Calculations on Si6CSn3Ge2 [C2] with HSE06 yield a volume of 22 A^3/atom. Calculations on MgTaPt6 [P4/mmm] with r²SCAN yield a volume of 15 A^3/atom. Calculations on C₁₃H₁₇BrO₃ [#4] with r2SCAN+rVV10 yield a volume of 9 A^3/atom. With r²SCAN, we obtain for Sn₄Ni₃ [#12] a volume of 18 A^3/atom. Experimentally, it has a volume of 17.86 Å³/atom (diffraction). Calculations on Cu₂SiTe₃ [#9] with r2SCAN+rVV10 yield a volume of 26 A^3/atom. With r²SCAN, we obtain for Pd₉Nb₂Hf [#139] a volume of 15 A^3/atom. With PBEsol, we obtain for In₃CuAs₂S₂ [#115] a volume of 24 A^3/atom. With MACE-MPA-0 (machine-learned potential), we obtain for Ga₃In₂N₃As₂ [#160] a volume of 18 A^3/atom. With PBEsol, we obtain for Cu2ZnSiSe2Te2 [Fmm2] (+1% uniaxial strain along [001]) a volume of 23 A^3/atom. Calculations on Sc6ZnS2 [P-6] with PBEsol yield a volume of 18 A^3/atom. With r²SCAN, we obtain for Zn₂Cu₄Ni₃ [#12] a volume of 11 A^3/atom. With PET-MAD-S 1.6 (machine-learned potential), we obtain for Fr2AsOF5 [I4mm] (-2.4% uniaxial strain along [110]) a volume of 21 A^3/atom. Calculations on PuAc₂Cs₂O₆ [#12] with r²SCAN yield a volume of 23 A^3/atom. Calculations on C₁₁H₄Cl₂F₃N₅O₃S₄ [#2] with r2SCAN+rVV10 yield a volume of 13 A^3/atom. Calculations on CuMgP [#62] with r²SCAN yield a volume of 15 A^3/atom. With r²SCAN, we obtain for ThNa₂TeO₆ [#148] a volume of 14 A^3/atom.